DFT (r2SCAN) gives Rh3Ag (No. 123) a Debye temperature ΘD from the average sound velocity of 388.3 K.

DFT (PBEsol) predicts that PdCuSn2 (No. 164) has a Debye temperature ΘD from the average sound velocity of 249.0 K.

DFT (PBEsol) gives potassium azide (KN3) (No. 166) a Debye temperature ΘD from the average sound velocity of 207.6 K.

DFT (PBE) predicts that BeZnS2 (No. 115) has a Debye temperature ΘD from the average sound velocity of 474.3 K.

DFT (PBEsol) gives fcc Ca (Fm-3m) a Debye temperature ΘD from the average sound velocity of 216.5 K. Experimentally, it has a Debye temperature of 226 K (calorimetric, heat capacity Debye fit).

DFT (PBEsol) gives LiBGeS4 (I-4) a Debye temperature ΘD from the average sound velocity of 356.8 K.

DFT (PBEsol) predicts that Cu2RhAg (No. 156) has a Debye temperature ΘD from the average sound velocity of 336.1 K.

DFT (PBEsol) predicts that AgLi (No. 141) has a Debye temperature ΘD from the average sound velocity of 244.9 K.

DFT (r2SCAN) gives titanium (Ti) (No. 225) a Debye temperature ΘD from the average sound velocity of 381.2 K. In experiments on Ti (P63/mmc), the Debye temperature is 420 K (compiled low-temperature limit).

DFT (PBEsol) gives B3N2P (No. 119) a Debye temperature ΘD from the average sound velocity of 1449 K.

DFT (r2SCAN) predicts that CaCd (Pm-3m) (on the lattice of SrCd) has a Debye temperature ΘD from the average sound velocity of 196.9 K.

DFT (r2SCAN) gives AgCuTi (No. 156) a Debye temperature ΘD from the average sound velocity of 245.2 K.

DFT (PBEsol) predicts that InAl2N3 (P3m1) has a Debye temperature ΘD from the average sound velocity of 607.8 K.

DFT (PBEsol) predicts that diamond cubic tin (+1% biaxial strain in the (001) plane) has a Debye temperature ΘD from the average sound velocity of 198.8 K. In experiments on unstrained Sn (gray, Fd-3m), the Debye temperature is 210 K.

DFT (PBE) gives Cu3AgI4 (No. 215) a Debye temperature ΘD from the average sound velocity of 152.9 K.

DFT (PBE) predicts that hcp Mg (P63/mmc) has a Debye temperature ΘD from the average sound velocity of 412.5 K. As measured, it has a Debye temperature of 400 K (hcp).

DFT (PBEsol) gives ordered Ta0.5Nb0.5 (No. 129) a Debye temperature ΘD from the average sound velocity of 258.9 K. In experiments on Ta0.5Nb0.5 (alloy, Im-3m), the Debye temperature is 260 K (calorimetric, low-temperature specific heat).

DFT (PBEsol) predicts that orthorhombic dicalcium silicide has a Debye temperature ΘD from the average sound velocity of 353.1 K.

DFT (PBEsol) predicts that ordered Ga0.5Al0.5P (No. 115) has a Debye temperature ΘD from the average sound velocity of 472.2 K.

LAK predicts that KScTe2 (No. 166) has a Debye temperature ΘD from the average sound velocity of 232.8 K.

DFT (LDA) gives Ag2InGaTe4 (No. 82) a Debye temperature ΘD from the average sound velocity of 180.5 K.

DFT (PBEsol) predicts that ordered PbTe0.75Se0.25 (No. 221) has a Debye temperature ΘD from the average sound velocity of 188.8 K.

DFT (r2SCAN) gives HfZrBSi (No. 123) a Debye temperature ΘD from the average sound velocity of 405.5 K.

DFT (r2SCAN) predicts that RuAu (P-6m2) has a Debye temperature ΘD from the average sound velocity of 254.4 K.